formula; symmetry; system; functional; result; observed
Ca₂Rh₂As; Fdd2; -; r²SCAN; "shortest Rh–As distance 2.41 angstrom; shortest Ca–Rh distance 2.95 angstrom"; -
AgCuAl₆; Fm-3m; neutral vacant Ag site, 32 atoms/cell; r²SCAN; "average nearest-neighbor outward relaxation at the defect site -0.048 angstrom; largest displacement of a host atom 0.048 angstrom"; -
RbMgCl3; P63/mmc; (10-11) surface, ending in Cl (out of RbCl3) over RbCl, from the bulk band edges; r2SCAN+rVV10; VBM depth below vacuum 7.20 eV; -
InHfTaO₆; P4₂nm; -; r²SCAN; bulk modulus 217 GPa; -
Sb₃AsS₆; Pmc2₁; Ni on the Sb site; the study of a defect (r2SCAN+rVV10, along one configuration coordinate); "FWHM of the defect emission band at room temperature 0.30 eV; Huang-Rhys factor of the defect 5.5"; -
RuRh₂Pt₆; C2/m; -; r²SCAN; "size of the spin moment per ruthenium atom with spin-orbit interaction included 0.85 μ_B; size of the spin moment per rhodium atom with spin-orbit interaction included 0.34 μ_B; size of the spin moment per platinum atom with spin-orbit interaction included 0.11 μ_B"; -
pyrochlore Lu₂V₂O₇; Fd-3m; -; r2SCAN-L; "density of states N(E) averaged over approximately E_F ± 0.4 eV 0.289 states/eV per atom; spin polarisation in the vicinity of the Fermi level 99.24 %; largest on-site spin moment 0.987 μ_B"; ordered moment = 0.97 μB (powder, for V, 5 K, SQUID saturation moment per V)
BaSrCd₄In₂Ga₂; Amm2; -; r2SCAN+rVV10+SOC; density of states N(E) averaged over approximately E_F ± 0.2 eV 0.377 states/eV per atom; -
Sr₂Ir₄AlSi₃; P-4m2; -; r²SCAN; "Al quadrupolar coupling constant C_Q (absolute value) 1.86 MHz; highest nuclear quadrupole resonance frequency of aluminum 0.558 MHz"; -
Ag2Ga2TeSe3; C2; (110) surface, ending in Ag over Se, from the bulk band edges; HSE; surface electron affinity 4.44 eV; -
Mg₂MnO₄; Cmmm; -; r2SCAN+U; "convex hull distance ΔE_hull 9 meV atom⁻¹; density ρ 3.86 g/cm^3"; Mg2MnO4 (Fd-3m): density = 3630 kg/m³
Fe₈Al₃; R-3m; -; r²SCAN; "largest site-resolved magnetic moment 2.65 μ_B; spontaneous magnetization 1.70 T; magnitude of the spin polarization at the Fermi level 52 %; E(lowest non-FM order) − E(FM) 39 meV per magnetic atom"; -
AgZr₆N₄; Cmcm; -; r²SCAN; "width of the hyperbolic region 0.00 eV; mean interband ε″ (800–2500 nm) 39"; -
Mg2PN3; Cmc21; +1.2% uniaxial strain along [010]; HSE; "cell length a 9.678 angstrom; length of lattice vector b 5.709 angstrom; length of lattice vector c 4.667 angstrom; density ρ 3.132 g/cm^3; avg. NN distance r_NN 1.776 angstrom; minimum first-shell distance around P 1.613 angstrom"; Mg2PN3 (Cmc21): a = 9.759, b = 5.635, c = 4.743 Å (diffraction, on the paper's own axes)
PbSi₄O₉; C2; -; DD-PBE0; calculated E_g (direct) 6.166 eV; -
FrCeAuS3; Cmcm; -; HSE; "calculated E_g^dir 1.88 eV; calculated band gap in the presence of spin-orbit coupling 1.56 eV; calculated smallest direct gap including spin–orbit coupling (SOC) 1.69 eV"; -